Computed values

[r2SCAN] hafnium zirconium nitride HfZr5N6 (space group P4/mmm, #123) (remark: doubtful: differences from other cells or methods may come from unequal k-meshes, smearings or other settings): phonon-limited basal-plane resistivity at 300 K = 15.65 micro-ohm cm, phonon contribution to the c-axis resistivity at 300 K = 21.85 micro-ohm cm, λ = 0.855, conduction-electron mean free path at 300 K = 4.495 nm
[r2SCAN] AlB2 (space group P6/mmm): phonon-limited basal-plane resistivity at 300 K = 4.195 micro-ohm cm, phonon contribution to the c-axis resistivity at 300 K = 3.501 micro-ohm cm, λ = 0.473, conduction-electron mean free path at 300 K = 27.41 nm
[r2SCAN] iridium(IV) oxide (space group P42/mnm, #136), +1.5% axial strain in the [001] direction: phonon-limited basal-plane resistivity at 300 K = 7.442 micro-ohm cm, phonon contribution to the c-axis resistivity at 300 K = 11.96 micro-ohm cm, λ = 0.163, conduction-electron mean free path at 300 K = 15.60 nm; vs expt.: unstrained IrO2 (rutile, P42/mnm): resistivity 28 μΩ cm (single crystal, in the basal plane, 300 K, resistivity), resistivity 49 μΩ cm (single crystal, along c, 300 K, resistivity)